Calculated properties

N2 Sr2 Zn1 in No. 139 by PET-OMat-S (machine-learned potential) -> mean lattice thermal conductivity at 300 K 4.679 W/(m K), lattice thermal conductivity across the c axis at 300 K 4.129 W/(m K), lattice thermal conductivity along the c axis at 300 K 5.781 W/(m K), mean lattice thermal conductivity at 300 K with a single isotope of each element 4.764 W/(m K)
Mn1 Nb1 O6 Pb2 in No. 14 by r2SCAN+rVV10 -> net moment 0.00 μB/atom
In3 Mg2 Nd1 Pt3 in No. 38 by DFT-r2SCAN -> density 9.96 g/cm³, energy above competing phases 62 meV/atom, states at Fermi level 0.39 per eV per atom
zinc-blende ZnS in No. 216, under uniaxial strain of +1.5% in the [111] direction by GW (G0W0@PBE) -> calculated band gap 3.30 eV; vs observed: unstrained ZnS (sphalerite, F-43m): band gap 3.54 eV (298 K)
beta-GaS in P63/mmc by G0W0 with the Wannier-Mott model (from r2SCAN) (remark: estimated for the indirect exciton, with the direct one at 3.18 eV, and with the binding by the Wannier-Mott model) -> calculated optical gap by G0W0 and the Bethe-Salpeter equation 2.96 eV; vs observed: band gap 2.55 eV (derivative of transmittance and reflectance spectra)
Ni3Zn2Al in P4/mmm by DFT-r2SCAN -> bulk modulus 171 GPa
Ag2 Ga2 S1 Se1 Te2 in No. 156, m/n superlattice, m = 2, n = 2 by PET-OMat-S (machine-learned potential) -> energy of formation -0.14 eV/atom
Li2 Ni1 O4 Ti1 in No. 74 by DFT-PBE -> density 4.27 g/cm³, energy above competing phases 84 meV/atom, cohesive energy 5.32 eV/atom
B2 C1 La1 Pd2 in No. 139 by DFT-r2SCAN -> density 7.93 g/cm³, energy above competing phases 29 meV/atom, cohesive energy 5.93 eV/atom, states at Fermi level 0.32 per eV per atom
zinc-blende ZnO, +1.2% (001) biaxial strain by DFT-PBE -> lowest optical phonon at the zone centre (negative if imaginary) 351.2 cm⁻¹
As1 Ni2 P1 Rb1 in No. 129 by DFT-r2SCAN -> shear modulus 25 GPa, Young's modulus 63 GPa
Ga22 Ir7 Li11 Pt4 in No. 12 by DFT-r2SCAN -> energy of formation -0.58 eV/atom